Simulation summary

PbMn2SnO8 (Cmmm)
functional: DFT-HSE06
max. abs. magnetic moment per Mn atom (within atomic spheres): 2.69 Bohr magnetons

Ba2LaCrO6 (C2/m)
functional: r2SCAN+U
logarithmic volume derivative of the magnetic moment: 0.71
B: 133 GPa

Ca3Si2O6(OH)2·2H2O (Cc)
functional: a hybrid's calculation of manganese's light (HSE06 ΔSCF on r2SCAN+U's structure, scaled to measurement)
Mn²⁺ photoluminescence (PL) energy: 2.209 eV

orthorhombic Ru$_{4}$Al$_{3}$P (Pmmm)
functional: DFT-r2SCAN
width of the energy range where the principal components of Re ε differ in sign: 0.00 eV
average interband dielectric loss factor ε″ over the 800–2500 nm band: 10

monoclinic Sn$_{5}$F$_{12}$ (P2$_{1}$/c)
functional: DFT-r2SCAN
second-order elastic constant C$_{46}$: 1.5 GPa

tetragonal ordered HfTa$_{0.5}$Nb$_{0.5}$C$_{2}$ (I4/mmm)
functional: DFT-HSE06
electronic DOS in a window of about ±0.2 eV centered on the Fermi energy: 0.227 states/eV per atom

orthorhombic Y$_{2}$MnO$_{2}$Se$_{2}$ (Cmc2$_{1}$)
functional: DFT-r2SCAN
energy offset ΔE to the next same-spin valence band: 0.32 eV

rhombohedral ordered In$_{0.25}$Al$_{0.75}$BO$_{3}$ (R32), valence-band holes
functional: HSE06 + spin-orbit coupling
remark: The holes are so heavy that they may hop rather than move in bands, which the calculation assumes
Seebeck coefficient at 300 K and a carrier concentration of 1e+18 cm⁻³: 816 μV K⁻¹
Seebeck coefficient at 300 K and a carrier concentration of 1e+19 cm⁻³: 617 μV K⁻¹
Seebeck coefficient at 300 K and a carrier concentration of 1e+20 cm⁻³: 419 μV K⁻¹
Seebeck coefficient at 300 K and a carrier concentration of 1e+21 cm⁻³: 216 μV K⁻¹